{"compound": "Ga₄NP₂As", "space_group": "R3m, #160", "method": "PBE", "theoretical band-gap energy [eV]": 0.00}
{"compound": "La2AlGaO6", "space_group": "P4/mmm", "system": "1 + 1 superlattice", "method": "GW (G0W0@PBE)", "theoretical band-gap energy [eV]": 4.72}
{"compound": "xenotime-type LuPO₄", "method": "HSE03", "theoretical band-gap energy [eV]": 7.69, "measured": "band gap 8.27 eV (approximate)"}
{"compound": "Sc₂(CN₂)₃", "space_group": "R3̄c, #167", "method": "HSE06", "theoretical band-gap energy [eV]": 4.67}
{"compound": "GaS", "system": "sheet, two layers, turned 180°, S over a hollow", "method": "PBE+D4", "theoretical band-gap energy [eV]": 2.10}
{"compound": "LiZnAs", "space_group": "Pnma, #62", "method": "HSE06+D3", "theoretical band-gap energy [eV]": 1.06, "measured": "LiZnAs (F-43m): band gap 1.5 eV (direct)"}
{"compound": "InGaN2", "space_group": "P3m1", "system": "-3% biaxial strain in the (0001) plane", "method": "LDA", "theoretical band-gap energy [eV]": 0.43, "measured": "In0.5Ga0.5N (alloy, wurtzite, P63mc): band gap 1.75 eV (film, 295 K, optical absorption)"}
{"compound": "Ba₂CoO₃I", "space_group": "Cmcm, #63", "method": "r2SCAN+U+rVV10", "theoretical band-gap energy [eV]": 2.58}
{"compound": "Li₃AuS₂", "space_group": "Ibam, #72", "method": "HSE06", "theoretical band-gap energy [eV]": 2.81}
{"compound": "wurtzite GaN", "space_group": "P6₃mc, #186", "system": "-2.25% biaxial strain in the (0001) plane, other dimensions held", "method": "HSE06@PBE", "theoretical band-gap energy [eV]": 3.47, "measured": "unstrained GaN (hexagonal, P63mc): band gap 3.4 eV"}
{"compound": "TaI4Br", "space_group": "C2/m", "method": "HSE06", "theoretical band-gap energy [eV]": 1.78}
{"compound": "Bi₄AsTe₄Cl", "space_group": "C2/m, #12", "system": "2D form, 1 layer", "method": "PBE+D3(BJ)", "theoretical band-gap energy [eV]": 0.29}
{"compound": "Li₂Mo₃S₄", "space_group": "R3̄, #148", "method": "B3LYP", "theoretical band-gap energy [eV]": 2.67}
{"compound": "Gd2Os5Ga9", "space_group": "I4/mmm", "method": "r2SCAN", "theoretical band-gap energy [eV]": 0.00}
{"compound": "Ba₃Pt₃F₁₆", "space_group": "P1̄, #2", "method": "r2SCAN", "theoretical band-gap energy [eV]": 1.64}
{"compound": "Cs2HgPdBr6", "space_group": "I4/mmm", "method": "an optimally tuned hybrid with spin-orbit coupling", "theoretical band-gap energy [eV]": 1.91}
{"compound": "NaBiF₆", "space_group": "R3̄, #148", "method": "HSE06", "theoretical band-gap energy [eV]": 5.37}
{"compound": "BaGeF₆", "space_group": "R3̄m, #166", "method": "HSE06", "theoretical band-gap energy [eV]": 8.63}
{"compound": "SeOF₂", "space_group": "Pca2₁, #29", "method": "HSE06", "theoretical band-gap energy [eV]": 5.63}
{"compound": "RbBi₂F₇", "space_group": "P3̄m1, #164", "method": "DD-r2SCANH with spin-orbit coupling", "theoretical band-gap energy [eV]": 7.39}
{"compound": "Cu₂AlRhO₄", "space_group": "C2/m, #12", "method": "HSE06", "theoretical band-gap energy [eV]": 2.54}
{"compound": "KFeO2", "space_group": "I-42d", "method": "HSE06", "theoretical band-gap energy [eV]": 4.61}
{"compound": "LiBe4AlN4", "space_group": "P2/c", "method": "HSE06", "theoretical band-gap energy [eV]": 5.46}
{"compound": "LiFeAs", "system": "film with its surfaces parallel to the (100) planes, about 8 Å thick, with Cd for the outermost Li", "method": "PBE", "theoretical band-gap energy [eV]": 0.00}